DFT results

formula & space group & case & functional & remark & result & experiment \\
\hline
1T-PtS$_2$ & - & $\mathrm{H_{i}}$ & r2SCAN+rVV10 with HSE06 band edges & further charges may be stable & zero-phonon line (ZPL) for hole capture at q = -1 0.77 eV; lattice reorganization energy λ (h⁺ capture, initial q = -1) 0.15 eV; average vibrational quantum for hole capture by a center of charge -1 125 meV; classical barrier height E$_b$ for nonradiative h⁺ capture at q = -1 0.63 eV; PL peak position for radiative hole capture by the -1 charge state 0.62 eV; free-to-bound emission linewidth at 300 K (hole capture in charge state -1) 0.33 eV & - \\
PtEu & Cmcm & - & PET-OMat-S (machine-learned potential) & - & volume 24.7 Å^3/atom & - \\
ZnAgLaF$_6$ & P4$_2$nm & - & DFT-r2SCAN & - & electron effective mass for density of states calculations 0.58 m_e; CB effective density of states at 300 K 1.1e+19 cm⁻³; gap to the next-higher conduction band 1.12 eV; hole mass 5.7 m_e; DOS effective mass m*$_{DOS}$ (holes) 23 m_e; effective density of states at the valence band edge at 300 K 2.8e+21 cm⁻³ & - \\
Cs$_2$SiTe$_2$S & C2/m & - & r2SCAN+rVV10 & - & distance to the convex hull 0.0 meV/atom; cohesive energy (E$_{coh}$) 3.42 eV per atom; volumetric mass density 3.96 g/cc; ΔE$_f$ with SOC -1.011 eV per atom & - \\
FeB-type NiY & - & - & r2SCAN+D3 & - & cell parameter a 7.122 Å; lattice parameter b 4.070 Å; lattice parameter c 5.443 Å & a = 7.12 Å (single crystal, single-crystal rotation and Weissenberg X-ray photographs, on the paper's own axes) \\
RhMnCaSi$_2$ & I$\bar{4}$m2 & - & DFT-r2SCAN & - & average QTAIM charge of Ca 1.39 e; average QTAIM charge of Mn 0.43 e; average QTAIM charge of Rh -1.11 e; average QTAIM charge of Si -0.35 e & - \\
SnGaPtCa & Cmc2$_1$ & - & DFT-r2SCAN & - & CIELAB lightness L* 75; CIELAB red-green coordinate a* 3; yellowness (b*) -1; chroma (C*$_{ab}$) 3 & - \\
monoclinic alumina(100)/bismuth oxybromide (001) stack & - & - & r2SCAN+rVV10 & - & ideal work of separation (W$_{sep}$) 0.292 J m⁻²; closest atomic contact across the interface 3.15 Å; interface dipole barrier 0.208 eV & - \\
non-crystalline germanium-antimony-selenium (12 at.% Ge, 19 at.% Sb and 69 at.% Se) & - & - & r2SCAN+rVV10 & a learned potential made the glass; this method failed its lab check; its conductivities tend to be low & thermal conductivity (Allen-Feldman, 300 K) 0.145 W/mK; 300 K thermal diffusivity 0.111 mm²/s & - \\
Ti5Nb & P6/mmm & - & DFT-HSE06 & - & density of states within about 0.2 eV of the Fermi energy 0.632 states/eV per atom & - \\
Rh$_3$Ca$_4$C$_5$ & C2/m & - & DFT-r2SCAN & - & volume 16.9 Å^3/atom & - \\
chalcopyrite ZnSiN$_2$ & - & - & DFT-r2SCAN & - & lowest optical phonon frequency at Γ (imaginary shown as negative) 185.1 1/cm & - \\
AgLi$_2$BrCl$_2$ & Cmc2$_1$ & - & r2SCAN shifted to the HSE06 gap & - & threshold energy for direct absorption of 1 per micrometer 4.71 eV; computed E$_{onset}$ − E$_g$ 0.30 eV; threshold energy for direct absorption of 10 per micrometer 5.46 eV; α at 589 nm (direct transitions only) 0.00 per μm; ideal solar cell efficiency for a 0.5 μm thick absorber with direct absorption only 0.0 % & - \\
Mn$_6$HfGe$_6$ & P6/mmm & - & DFT-r2SCAN & - & DOS at E$_F$ with SOC 0.25 per eV per atom & - \\
Ga$_2$SbAs & I$\bar{4}$2d & n-type carriers & HSE06 + spin-orbit coupling & - & peak relaxation-time-normalized power factor at 300 K with S at least 100 μV K⁻¹ in absolute value 12 ×10¹⁰ W/(m K² s); peak relaxation-time-normalized power factor at 600 K with S at least 100 μV K⁻¹ in absolute value 39 ×10¹⁰ W/(m K² s) & - \\
Rh$_4$SrP$_3$ & P4/mmm & - & DFT-r2SCAN & - & shear modulus G 64.0 GPa; Young's modulus of elasticity 164 GPa; negative ratio of transverse to axial strain 0.28; volumetric mass density 7.39 g/cc; bulk modulus 112 GPa; elastic anisotropy index Aᵁ 1.5 & - \\
Cu$_4$Ni$_4$Ca$_3$ & I$\bar{4}$3m & - & DFT-r2SCAN & - & size of the Ni NMR quadrupolar coupling C$_Q$ 4.38 MHz; frequency of the uppermost Ni NQR line 2.19 MHz; V$_{zz}$(Cu) -4.50 ×10²¹ V/m²; asymmetry parameter of the electric field gradient at Cu 0.00; size of the Cu NMR quadrupolar coupling C$_Q$ 24.0 MHz; frequency of the uppermost Cu NQR line 12.0 MHz & - \\
CeCoOs & Imma & - & DFT-r2SCAN & - & free-carrier plasma energy without interband screening 3.05 eV; smallest eigenvalue of the unscreened plasma frequency tensor 2.35 eV; energy of the lowest plasmon mode 15.09 eV; opaque-surface solar absorptance α$_{sol}$ 37 %; daylight transmission at 10 nm thickness 14 %; hyperbolic spectral bandwidth Δ(ħω) 0.00 eV & - \\
Zn$_9$Ni$_2$Ca & P6/mmm & - & DFT-r2SCAN & - & average QTAIM charge of Ca 1.28 e; average QTAIM charge of Ni -0.45 e; average QTAIM charge of Zn -0.04 e & - \\
full-Heusler Fe2TiGe & Fm-3m & - & DFT-r2SCAN & - & high-frequency edge of the phonon DOS 390 1/cm; highest Γ-point LO phonon wavenumber 384 1/cm; ⟨ω$_{ph}$⟩ 251 1/cm; T$_D$ derived from the average phonon frequency 482 K; largest gap in the phonon spectrum 0 1/cm; zero-point vibrational energy (ZPVE) 46.7 meV/atom & - \\
HfBaN$_2$ & P4/nmm & $\mathrm{N_{i}}$ & r2SCAN with HSE06 band edges & further charges may be stable & ε(1+/0) − E$_v$ 1.11 eV; E$_c$ − ε(1+/0) 1.18 eV; ε(0/1-) − E$_v$ 1.31 eV; E$_c$ − ε(0/1-) 0.98 eV & - \\
Mo$_{10}$Rb$_3$O$_{30}$ & C2/m & - & r2SCAN+U & - & saturation magnetization 0.018 T & - \\
InBr$_2$Cl & C2 & - & r2SCAN+D4 & - & formation enthalpy -1.29 eV per atom & - \\
ThSe$_3$ & P2$_1$/m & n-type carriers & r2SCAN + spin-orbit coupling & - & peak τ-scaled power factor σS²/τ at 300 K 20 ×10¹⁰ W/(m K² s); peak τ-scaled power factor σS²/τ at 600 K 48 ×10¹⁰ W/(m K² s); peak τ-scaled power factor σS²/τ at 900 K 83 ×10¹⁰ W/(m K² s) & - \\